DFT results

Q: What does GLLB-SC give for rutile SnO2 [P42/mnm] (+0.75% biaxial strain in the (100) plane)?
A: The theoretical E_gap is 3.17 eV.
Experiment gives SnO2 (P42/mnm) a band gap of 3.7 eV (n-type).

Q: What does r²SCAN + spin-orbit coupling give for electrons in Na5Zr2F13 [C2/m] (remark: The electrons are so heavy that they may hop rather than move in bands, which the calculation assumes)?
A: The S (600 K, doping 1e+18 cm⁻³) is -777 μV K⁻¹, the S (600 K, doping 1e+19 cm⁻³) is -579 μV K⁻¹, the S (600 K, doping 1e+20 cm⁻³) is -380 μV K⁻¹ and the S (600 K, doping 1e+21 cm⁻³) is -180 μV K⁻¹.

Task: estimate the HSE06 hybrid DFT result for nitrogen replacing sulfur in monoclinic YCuTeS [P2_1/c].
Answer: (0/-) acceptor level above the valence band 0.01 eV and (0/-) acceptor level below the conduction band 1.12 eV

Task: estimate the r2SCAN meta-GGA result for tetragonal SrRu2As2 [I4/mmm] (remark: metallic, and in good metals electrons carry most of the heat).
Answer: electronic thermal conductivity from the Wiedemann–Franz law at room temperature 20 W/(m K), bulk/shear modulus ratio 1.98, longitudinal speed of sound 4.38 km s⁻¹, transverse speed of sound 2.41 km s⁻¹, Debye-averaged speed of sound 2.69 km s⁻¹, Debye characteristic temperature 295 K and κL,min 0.70 W/(m K)
Experiment gives it a Debye temperature of 271 K (ThCr2Si2-type tetragonal, ceramic, calorimetric, low-temperature heat capacity).